First-principles data

GGA-PBE gives γ-TiAl (space group P4/mmm) (+3% biaxial strain in the (001) plane) a density of states within about 0.2 eV of the Fermi level of 0.957 states/eV per atom, a mean Fermi velocity of 3.556 10⁵ m/s, a Drude plasma energy (mean over directions) of 4.652 eV, a Drude plasma energy (in the basal plane) of 4.827 eV, a Drude plasma energy (along c) of 4.278 eV and a resistivity times mean free path, ρλ (mean over directions) of 9.085 10⁻¹⁶ Ω m².
r²SCAN gives EuGa2 (space group P63/mmc) a volume of 22.2 Å³/atom. Experiment gives EuGa2 (Imma) a volume of 22.42 Å³/atom (diffraction).
r2SCAN+rVV10 predicts that RuRhSb2 (space group P21) has a volume of 17.8 Å³/atom.
rev-vdW-DF2 gives PbBi2Se4 (space group R-3m) a theoretical least direct gap of 0.29 eV. Measurements on it find a band gap of 0.32 eV.
GGA-PBEsol gives cubic barium stannate (under 5 GPa) (remark: doubtful) a hole mass (harmonic mean over directions) of 0.943 m_e.
GGA-PBEsol predicts that ZnIn2 (space group Fm-3m) has a density of 7.122 g/cm³, a mean distance to the nearest neighbour of 2.816 Å, a lattice constant a of 6.504 Å and a mean distance from the Zn site to its 8 nearest neighbours of 2.816 Å.
r²SCAN gives ScIn3O6 (space group R3) an electron effective mass of 0.29 m_e.
PET-OMat-S (machine-learned potential) predicts that NiRu2Al (space group F-43m) has a volume of 13.3 Å³/atom.